Simulation summary

DFT-r2SCAN predicts that Sr3Cu2In7 (R-3m) has an energy above the convex hull of 95 meV per atom, a cohesive energy of 2.88 eV/atom, a density of states at the Fermi level of 0.41 per eV per atom, a bare Sommerfeld coefficient of 11.5 mJ/(mol K²) and a density ρ of 6.48 g/cm^3. r²SCAN+rVV10 predicts that Sn2TeSe2 (Immm) has an energy above the convex hull of 79 meV per atom, a cohesive energy of 3.27 eV/atom, a density of states at the Fermi level of 0.35 per eV per atom, a bare Sommerfeld coefficient of 4.10 mJ/(mol K²), a density ρ of 6.01 g/cm^3 and a DFT+SOC formation energy of -0.300 eV/atom. DFT-r2SCAN predicts that Ag10 Al2 Ca1 (#69) has an energy above the convex hull of 21 meV per atom, a cohesive energy of 3.03 eV/atom, a density of states at the Fermi level of 0.28 per eV per atom, a bare Sommerfeld coefficient of 8.6 mJ/(mol K²) and a density ρ of 8.15 g/cm^3. DFT-r2SCAN gives In4 Mg1 Sc3 (#139) an energy above the convex hull of 23 meV per atom, a cohesive energy of 3.40 eV/atom, a density of states at the Fermi level of 0.47 per eV per atom, a bare Sommerfeld coefficient of 8.96 mJ/(mol K²) and a density ρ of 5.80 g/cm^3. DFT-r2SCAN gives In1 Zn2 (#227) an energy above the convex hull of 104 meV per atom, a cohesive energy of 1.68 eV/atom, a density of states at the Fermi level of 0.34 per eV per atom, a bare Sommerfeld coefficient of 2.40 mJ/(mol K²) and a density ρ of 7.53 g/cm^3. PET-OMAD-S (machine-learned potential) gives C3 Cd1 Mg2 N6 (#12) a coefficient of linear expansion at 300 K averaged over the three principal axes of 10.76 ppm/°C, a Grüneisen constant γ at 300 K of 1.175, a Cp (300 K) of 204.8 J/(mol K) and a S(298.15 K) of 204.0 J/(mol K). DFT-r2SCAN gives Co5Ir4 (I4/mmm) an energy above the convex hull of 75 meV per atom, a cohesive energy of 5.72 eV/atom, a density of states at the Fermi level of 1.08 per eV per atom, a bare Sommerfeld coefficient of 22.86 mJ/(mol K²), a density ρ of 15.74 g/cm^3 and a DFT+SOC formation energy of 0.065 eV/atom. PBEsol+DMFT gives Sn1 V1 Zr1 (#139) a γ of 6.471 mJ/(mol K²). PET-OMat, harmonic, at constant volume, on a structure that the potential relaxed and DFT didn't gives Au1 Pd1 Pt2 (#51) a harmonic heat capacity at 298 K by a learned potential of 97.2 J/(mol K). As measured, Ga1 N5 Sr6 (P63/mcm) has a volume of 20.85 Å³/atom (173 K, diffraction). DFT-r2SCAN predicts that Ga1 N5 Sr6 (#193) has a 300 K volume of 21.14 Å³ per atom, a density at 300 K of 4.36 g/cm^3, a B_static of 66 GPa, a bulk modulus K at T = 0 K of 65 GPa, a bulk modulus K at T = 300 K of 63 GPa and an isobaric heat capacity at 300 K of 268 J/(mol K). PBEsol+DMFT at 600 K with a fixed double counting predicts that Al2 Co1 V1 (#123) (double counting: fixed, bands: pbesol, kelvin: 600) has a magnetic-ion character at the poorer band edge in DMFT, set to 0 if gapless or if a wide band determines the gap of 0.00 % and an electronic heat capacity coefficient by DMFT of 6.8 mJ/(mol K²). DFT-r2SCAN predicts that Ag2 Mg2 Zn3 (#12) has an energy above the convex hull of 60 meV per atom, a cohesive energy of 2.03 eV/atom, a density of states at the Fermi level of 0.27 per eV per atom, a bare Sommerfeld coefficient of 4.48 mJ/(mol K²) and a density ρ of 6.31 g/cm^3. PBEsol+DMFT gives C4 Mo1 Si2 Ta1 (#156) (at 4 gigapascals) a γ of 8.896 mJ/(mol K²). DFT-r2SCAN gives Co1 Nb1 V1 (#38) an energy above the convex hull of 21 meV per atom, a cohesive energy of 5.39 eV/atom, a density of states at the Fermi level of 0.86 per eV per atom, a bare Sommerfeld coefficient of 6.06 mJ/(mol K²) and a density ρ of 8.06 g/cm^3. PBEsol+DMFT gives As2 La1 Ni1 (#129) a γ of 8.592 mJ/(mol K²). r²SCAN+rVV10 gives a-SiBCaOxNy (Si:B:Ca = 78:13:9, O:N = 29:71) (remark: a learned potential made the glass) a vibrational entropy at 300 K of 1.38 k_B per atom and a zero-point energy (ZPE) of 110 meV per atom. PBEsol+DMFT gives F2 In1 Mo1 O1 (#123) a γ of 29.310 mJ/(mol K²). DFT-r2SCAN predicts that Ga2 Mg1 Ni2 Y1 (#164) has an energy above the convex hull of 37 meV per atom, a cohesive energy of 3.97 eV/atom, a density of states at the Fermi level of 0.62 per eV per atom, a bare Sommerfeld coefficient of 8.82 mJ/(mol K²) and a density ρ of 6.17 g/cm^3. DFT-r2SCAN predicts that Be1 Cu2 Ge1 Se4 (#121) has a phonon entropy Sph(50 K) of 31.2 J/(mol K), a phonon entropy Sph(100 K) of 92.0 J/(mol K), a phonon entropy Sph(200 K) of 192.8 J/(mol K), a phonon entropy Sph(298 K) of 263.2 J/(mol K), a phonon entropy Sph(600 K) of 396.0 J/(mol K) and a phonon entropy Sph(1000 K) of 496.8 J/(mol K). r²SCAN+U+rVV10 predicts that AuTiF6 (P-1) has a phonon entropy Sph(50 K) of 29.6 J/(mol K), a phonon entropy Sph(100 K) of 76.0 J/(mol K), a phonon entropy Sph(200 K) of 156.8 J/(mol K), a phonon entropy Sph(298 K) of 219.2 J/(mol K), a phonon entropy Sph(600 K) of 344.8 J/(mol K) and a phonon entropy Sph(1000 K) of 444.0 J/(mol K). DFT-r2SCAN predicts that Ba3 Ho2 O9 Os1 (#164) has an energy above the convex hull of 0.0 meV per atom, a density of states at the Fermi level of 0.38 per eV per atom, a bare Sommerfeld coefficient of 13.3 mJ/(mol K²), a density ρ of 7.81 g/cm^3, a M_tot (excl. 4f) of 2 μB per formula unit and a DFT+SOC formation energy of -2.929 eV/atom. DFT-r2SCAN gives Mg3 Zr1 (#221) an energy above the convex hull of 37 meV per atom, a cohesive energy of 2.68 eV/atom, a density of states at the Fermi level of 0.71 per eV per atom, a bare Sommerfeld coefficient of 6.68 mJ/(mol K²) and a density ρ of 3.08 g/cm^3. r²SCAN, harmonic gives Sc2TiN3 (C2/m) (element: Ti) a r2SCAN ratio of the top to the bottom of the first phonon gap (1 if gapless) of 1, a phonon zero-point energy computed with the r2SCAN functional of 73.0 meV per atom, a S_vib(298 K, r2SCAN) of 87.0 J/(mol K), a mean vibration frequency of titanium atoms with the r²SCAN meta-GGA of 253 cm⁻¹, a ⟨F⟩_Ti (r²SCAN) of 199 N/m and a 1D u_rms(Ti) at 0 K (r2SCAN) of 0.0393 Å. DFT-r2SCAN predicts that Ca2 Ge2 Ni1 Rh1 (#115) has an energy above the convex hull of 52 meV per atom, a cohesive energy of 4.33 eV/atom, a density of states at the Fermi level of 0.57 per eV per atom, a bare Sommerfeld coefficient of 8.10 mJ/(mol K²) and a density ρ of 5.44 g/cm^3. DFT-r2SCAN gives C1 In2 Sc6 (#225) an energy above the convex hull of 13 meV per atom, a cohesive energy of 4.67 eV/atom, a density of states at the Fermi level of 0.62 per eV per atom, a bare Sommerfeld coefficient of 13.23 mJ/(mol K²) and a density ρ of 4.53 g/cm^3. r²SCAN, harmonic gives Hf1 Si1 Ta1 (#139) a r2SCAN ratio of the top to the bottom of the first phonon gap (1 if gapless) of 1.32, a phonon zero-point energy computed with the r2SCAN functional of 37.6 meV per atom and a S_vib(298 K, r2SCAN) of 90.9 J/(mol K). r²SCAN+U predicts that Co3 Cr4 O24 P6 (#2) has a phonon entropy Sph(50 K) of 18 J/(mol K), a phonon entropy Sph(100 K) of 104 J/(mol K), a phonon entropy Sph(200 K) of 329 J/(mol K), a phonon entropy Sph(298 K) of 536 J/(mol K), a phonon entropy Sph(600 K) of 1029 J/(mol K) and a phonon entropy Sph(1000 K) of 1458 J/(mol K). DFT-r2SCAN predicts that stannite-type Cu₂MnSnSe₄ has a phonon entropy Sph(50 K) of 48.0 J/(mol K), a phonon entropy Sph(100 K) of 123.2 J/(mol K), a phonon entropy Sph(200 K) of 236.8 J/(mol K), a phonon entropy Sph(298 K) of 311.2 J/(mol K), a phonon entropy Sph(600 K) of 447.2 J/(mol K) and a phonon entropy Sph(1000 K) of 548.8 J/(mol K). PET-OMAD-S (machine-learned potential) gives RhPt3 (P4/mmm) a lowest Γ-point phonon frequency excluding acoustic modes (imaginary reported as negative) of 86.32 cm⁻¹, a coefficient of linear expansion at 300 K averaged over the three principal axes of 8.135 ppm/°C, a Grüneisen constant γ at 300 K of 2.424, a Cp (300 K) of 97.68 J/(mol K) and a S(298.15 K) of 149.80 J/(mol K). DFT-r2SCAN gives Al3 Ga1 La2 (#25) an energy above the convex hull of 15 meV per atom, a cohesive energy of 4.18 eV/atom, a density of states at the Fermi level of 0.51 per eV per atom, a bare Sommerfeld coefficient of 7.20 mJ/(mol K²) and a density ρ of 4.70 g/cm^3. DFT-r2SCAN gives monoclinic LaBO₃ a heat capacity at 50 K and constant volume of 17.0 J/(mol K), a heat capacity at 100 K and constant volume of 42.0 J/(mol K), a heat capacity at 200 K and constant volume of 68.5 J/(mol K), a heat capacity at 298 K and constant volume of 83.5 J/(mol K), a heat capacity at 600 K and constant volume of 107.0 J/(mol K) and a heat capacity at 1000 K and constant volume of 117.0 J/(mol K). DFT-r2SCAN gives Ag3 F8 Sn1 (#21) an energy above the convex hull of 69 meV per atom, a cohesive energy of 3.39 eV/atom, a density of states at the Fermi level of 0.44 per eV per atom, a bare Sommerfeld coefficient of 12.5 mJ/(mol K²), a density ρ of 4.61 g/cm^3 and a DFT+SOC formation energy of -1.811 eV/atom.